compound	space group	system	method	remark	result	experimental value
LuMg₂TaO₆	R3, no. 146	-	hybrid DFT (HSE06)	-	theoretical band gap 6.06 eV	-
TaWTi₂	F4̄3m, no. 216	with the lattice vectors of TaWMo₂	SevenNet-l3i5 (machine-learned potential)	without LO-TO splitting	highest zone-center phonon frequency 223 cm-1	-
Ca₂NiPt	Fm3̄m, no. 225	-	DFT (r2SCAN)	-	density 6.82 g/cm³; energy above competing phases 201 meV/atom; cohesive energy 4.05 eV/atom; states at Fermi level 0.25 per eV per atom	-
antifluorite Na2Se	Fm-3m	+2% biaxial strain in the (001) plane	r²SCAN+D3(BJ)	-	volume 26.0 Å³/atom	unstrained Na2Se (Fm-3m): volume 26.31 Å³/atom (diffraction)
B1 calcium oxide	-	+1.2% equibiaxial strain in (001)	DFT (PBE)	-	mean electron effective mass 0.59 m_e	unstrained CaO (phase not stated): electron mass 0.5 m_e (700 K, Hall mobility)
cubic scandium fluoride	-	-	DFT (r2SCAN)	-	theoretical smallest direct gap 7.484 eV	-
scheelite strontium tungstate	-	-	DFT (PBEsol)	-	mean electron effective mass 2.92 m_e	-
LuRu₃C	Pm3̄m, no. 221	-	DFT (r2SCAN)	-	density 11.76 g/cm³; energy above competing phases -35 meV/atom; cohesive energy 6.45 eV/atom; states at Fermi level 0.46 per eV per atom	-
Na₂GeTeO₆	P3̄1c, no. 163	temperature: 300	DFT (r2SCAN)	-	share of the heat-carrying phonons' scattering that is by four-phonon collisions at 300 K by the Boltzmann equation in r2SCAN 8 %; free path beyond which half of the heat is carried at 300 K by the Boltzmann equation in r2SCAN 33.5 nm	-
RbCa2Nb3O10	P4/mmm	-	hybrid DFT (HSE06)	-	net magnetic moment 0.00 μB/atom	-
Cs₃Ag₂O₄	Cmcm, no. 63	-	DFT (r2SCAN)	-	density 5.48 g/cm³; energy above competing phases -4 meV/atom; cohesive energy 3.02 eV/atom	-
RbCu₃Se₂	P3̄m1, no. 164	element: Cu	PBEsol, harmonic	-	frequency of the lowest optical phonon at the zone's centre by PBEsol (negative if imaginary) 63 cm⁻¹; highest phonon at Γ without the LO shift by PBEsol 343 cm⁻¹; lowest phonon among the waves that double the cell (negative if imaginary) by PBEsol 22 cm⁻¹; most imaginary phonon (negative, or 0 if there is none) by PBEsol 0 cm⁻¹; top of the phonon spectrum by PBEsol 346 cm⁻¹; mean phonon frequency by PBEsol 129 cm⁻¹	-